Compound; Symmetry; Method; Volume [Å³/atom]; experiment
Ba6In2N; Fm-3m; DFT (r2SCAN); 40; -
theta-Al2O3; C2/m, No. 12; DFT (LDA); 9; volume = 9.37 Å³/atom (diffraction)
TiNbPd4; Cmmm; DFT-PBEsol; 15; -
In2ZnGeN4; I-42m, No. 121; DFT (r2SCAN); 13; -